DFT results

Co2FeGeO6 (space group R3)
functional: r²SCAN+U
bulk modulus B0: 217 GPa

Cu2ZnSiS4 (space group Pmn21)
functional: r²SCAN+rVV10
bulk modulus B0: 90 GPa

ZrTa2Se6 (space group C2/m)
functional: r²SCAN+rVV10
bulk modulus B0: 41 GPa

tetragonal LaMg2NiAl intermetallic (space group P4/mmm, No. 123)
functional: r2SCAN
bulk modulus B0: 62 GPa

tetragonal lanthanum rhodium silicide (LaRh2Si2) (space group P4/nmm, No. 129)
functional: r2SCAN
bulk modulus B0: 151 GPa

NiCu5Sn2 (space group Amm2)
functional: MACE-MPA-0 (machine-learned potential)
bulk modulus B0: 114 GPa

Sr5In2Al3Sn (space group P-6m2)
functional: r2SCAN
bulk modulus B0: 38 GPa

tetragonal Ba5Au2Zn intermetallic (space group I4/mcm, No. 140)
functional: r2SCAN
bulk modulus B0: 20 GPa

Sr6Fe(CN2)2N3 (space group P21212)
functional: r2SCAN
bulk modulus B0: 61 GPa

formic acid (CH2O2)
functional: r²SCAN+rVV10
bulk modulus B0: 14 GPa

orthorhombic ruthenium diboride
functional: r2SCAN
bulk modulus B0: 297 GPa
experimental value: bulk modulus = 281 GPa (X-ray diffraction under pressure)

CaCdF4 (space group P4/mmm)
functional: r²SCAN+rVV10
bulk modulus B0: 105 GPa

K2Zr(BO3)2 (space group R-3m)
functional: r2SCAN
bulk modulus B0: 78 GPa

Ca6Sb3P (space group P21/c)
functional: r²SCAN+rVV10
bulk modulus B0: 37 GPa

face-centered cubic rhodium metal
functional: BLYP
bulk modulus B0: 217 GPa
experimental value: bulk modulus = 282 GPa (298 K)

BaAuZn2Ge (space group I4mm)
functional: r2SCAN
bulk modulus B0: 64 GPa